[r2SCAN meta-GGA] B3 magnesium telluride (MgTe): average linear CTE at 300 K = 5.600 ppm/K, overall Grueneisen parameter (T = 300 K) = 0.550, CP(T = 300 K) = 47.02 J/(mol K), S(298.15 K) = 75.48 J/(mol K); vs experiment: MgTe (phase not stated): standard entropy 74.5 J/(mol K) (298 K)
[DFT (PBEsol)] IrNb3 (space group #223): average linear CTE at 300 K = 5.408 ppm/K, overall Grueneisen parameter (T = 300 K) = 1.632, CP(T = 300 K) = 97.00 J/(mol K), S(298.15 K) = 132.52 J/(mol K)
[r2SCAN meta-GGA] TaBaO3 (space group #221): average linear CTE at 300 K = 6.302 ppm/K, overall Grueneisen parameter (T = 300 K) = 1.498, CP(T = 300 K) = 103.30 J/(mol K), S(298.15 K) = 114.10 J/(mol K)
[DFT (PBEsol)] CuAgB2S4 (space group I-4): average linear CTE at 300 K = 7.630 ppm/K, overall Grueneisen parameter (T = 300 K) = 1.180, CP(T = 300 K) = 160.16 J/(mol K), S(298.15 K) = 183.28 J/(mol K)
[DFT (PBEsol)] magnesium oxide (MgO): average linear CTE at 300 K = 10.73 ppm/K, overall Grueneisen parameter (T = 300 K) = 1.569, CP(T = 300 K) = 37.70 J/(mol K), S(298.15 K) = 27.48 J/(mol K); vs experiment: linear thermal expansion coefficient 13 10⁻⁶/K (ceramic, 298 to 973 K), Grüneisen parameter 1.523 (periclase), heat capacity 37.38 J/(mol K) (300 K), standard entropy 27 J/(mol K) (cubic)
[DFT (PBEsol)] gallium phosphide (GaP) (space group #36): average linear CTE at 300 K = 4.371 ppm/K, overall Grueneisen parameter (T = 300 K) = 0.620, CP(T = 300 K) = 43.76 J/(mol K), S(298.15 K) = 53.04 J/(mol K); vs experiment: GaP (F-43m): Grüneisen parameter 0.76 (high-temperature value, thermal expansion), standard entropy 12.4 cal/(mol K) (298 K); GaP (zincblende, F-43m): linear thermal expansion coefficient 5.3 10⁻⁶/K (300 K), heat capacity 44.1 J/(mol K) (298.15 K)
[DFT (PBEsol)] rock-salt KCl (space group Fm-3m): average linear CTE at 300 K = 38.27 ppm/K, overall Grueneisen parameter (T = 300 K) = 1.608, CP(T = 300 K) = 51.24 J/(mol K), S(298.15 K) = 83.02 J/(mol K); vs experiment: linear thermal expansion coefficient 36.6 10⁻⁶/K (300 K), Grüneisen parameter 1.49 (NaCl structure, 298 K, thermal expansion data), heat capacity 50 J/(mol K), standard entropy 82.59 J/(mol K) (298.15 K)
[DFT (PBEsol)] antifluorite magnesium germanide (Mg2Ge): average linear CTE at 300 K = 15.31 ppm/K, overall Grueneisen parameter (T = 300 K) = 1.371, CP(T = 300 K) = 70.65 J/(mol K), S(298.15 K) = 89.01 J/(mol K); vs experiment: linear thermal expansion coefficient 15 10⁻⁶/K (300 K, quoted from Chung et al.), Grüneisen parameter 1.46 (polycrystal, 295 K, macroscopic value from thermal expansion and calorimetry), heat capacity 16.62 cal/(mol K) (298 K), standard entropy 20.67 cal/(mol K) (298 K)
[r2SCAN meta-GGA] Ir9NbTi2 (space group #164): average linear CTE at 300 K = 6.434 ppm/K, overall Grueneisen parameter (T = 300 K) = 2.311, CP(T = 300 K) = 291.7 J/(mol K), S(298.15 K) = 396.4 J/(mol K)
[PET-OMAD-S (machine-learned potential)] InHf3N4 (space group #221): average linear CTE at 300 K = 7.172 ppm/K, overall Grueneisen parameter (T = 300 K) = 1.730, CP(T = 300 K) = 163.44 J/(mol K), S(298.15 K) = 183.20 J/(mol K)
[DFT (PBEsol)] rock-salt scandium phosphide (ScP): average linear CTE at 300 K = 9.533 ppm/K, overall Grueneisen parameter (T = 300 K) = 1.474, CP(T = 300 K) = 44.70 J/(mol K), S(298.15 K) = 45.64 J/(mol K)
[r2SCAN meta-GGA] copper germanium sulfide (Cu2GeS3) (space group #44): average linear CTE at 300 K = 10.71 ppm/K, overall Grueneisen parameter (T = 300 K) = 1.278, CP(T = 300 K) = 137.64 J/(mol K), S(298.15 K) = 185.10 J/(mol K); vs experiment: Cu2GeS3 (Cc): standard entropy 190.3 J/(mol K) (298 K, EMF with Cu4RbCl3I2 solid electrolyte); Cu2GeS3 (diamond type): linear thermal expansion coefficient 7.2 10⁻⁶/K; Cu2GeS3 (high-temperature, F-43m): heat capacity 151 J/(mol K) (300 K)
[DFT (PBEsol)] Sn3Pt4Ti4Si (space group #215): average linear CTE at 300 K = 7.095 ppm/K, overall Grueneisen parameter (T = 300 K) = 1.638, CP(T = 300 K) = 280.8 J/(mol K), S(298.15 K) = 376.2 J/(mol K), birefringence n∥ − n⊥ relative to the optic axis = 0.000
[r2SCAN meta-GGA] TiMg2GeO6 (space group #146): average linear CTE at 300 K = 7.338 ppm/K, overall Grueneisen parameter (T = 300 K) = 1.355, CP(T = 300 K) = 180.7 J/(mol K), S(298.15 K) = 141.9 J/(mol K)
[r2SCAN meta-GGA] cubic titanium disulfide (TiS2): average linear CTE at 300 K = 16.04 ppm/K, overall Grueneisen parameter (T = 300 K) = 1.390, CP(T = 300 K) = 67.98 J/(mol K), S(298.15 K) = 77.91 J/(mol K); vs experiment: TiS2 (A (low-temperature solid), P-3m1): heat capacity 67.91 J/(mol K) (298 K); TiS2 (C6, P-3m1): linear thermal expansion coefficient 19.4 10⁻⁶/K (along c, 298 K, Ti1+xS2, x near 0); TiS2 (hexagonal, P-3m1): standard entropy 78.2 J/(mol K) (298 K)
[DFT (PBEsol)] GeSiO4 (space group #20): average linear CTE at 300 K = 16.88 ppm/K, overall Grueneisen parameter (T = 300 K) = 0.456, CP(T = 300 K) = 99.30 J/(mol K), S(298.15 K) = 106.50 J/(mol K)
[DFT-LDA] zinc-blende SiGe, at a pressure of 4.5 GPa: average linear CTE at 300 K = 2.413 ppm/K, overall Grueneisen parameter (T = 300 K) = 0.433, CP(T = 300 K) = 42.30 J/(mol K), S(298.15 K) = 49.80 J/(mol K)
[r2SCAN meta-GGA] Nb3Rh (space group Pm-3n): average linear CTE at 300 K = 5.634 ppm/K, overall Grueneisen parameter (T = 300 K) = 1.541, CP(T = 300 K) = 97.28 J/(mol K), S(298.15 K) = 132.36 J/(mol K)
[PET-OMAD-S (machine-learned potential)] MgAs2 (space group #98): average linear CTE at 300 K = 10.08 ppm/K, overall Grueneisen parameter (T = 300 K) = 0.678, CP(T = 300 K) = 70.38 J/(mol K), S(298.15 K) = 104.49 J/(mol K)
[r2SCAN meta-GGA] Cu3Sc2InO6 (space group C2/m): average linear CTE at 300 K = 2.934 ppm/K, overall Grueneisen parameter (T = 300 K) = 0.481, CP(T = 300 K) = 238.0 J/(mol K), S(298.15 K) = 272.2 J/(mol K)
[DFT (PBEsol)] MgSr3O (space group #221) (remark: doubtful): average linear CTE at 300 K = 23.56 ppm/K, overall Grueneisen parameter (T = 300 K) = 1.721, CP(T = 300 K) = 127.05 J/(mol K)
[PET-OMAD-S (machine-learned potential)] Al4Pd3Ru (space group #229): average linear CTE at 300 K = 12.20 ppm/K, overall Grueneisen parameter (T = 300 K) = 2.267, CP(T = 300 K) = 186.72 J/(mol K), S(298.15 K) = 230.32 J/(mol K)
[DFT (PBEsol)] Pt3NiSc4Sb4 (space group #215): average linear CTE at 300 K = 8.923 ppm/K, overall Grueneisen parameter (T = 300 K) = 1.708, CP(T = 300 K) = 286.0 J/(mol K), S(298.15 K) = 400.9 J/(mol K)
[PET-OMAD-S (machine-learned potential)] rock-salt barium oxide (BaO) (space group #225): average linear CTE at 300 K = 17.89 ppm/K, overall Grueneisen parameter (T = 300 K) = 2.071, CP(T = 300 K) = 48.74 J/(mol K), S(298.15 K) = 75.12 J/(mol K); vs experiment: linear thermal expansion coefficient 17.8 10⁻⁶/K (cubic), Grüneisen parameter 1.56, heat capacity 47.23 J/(mol K) (rock-salt, 298 K), standard entropy 70.42 J/(mol K) (298 K)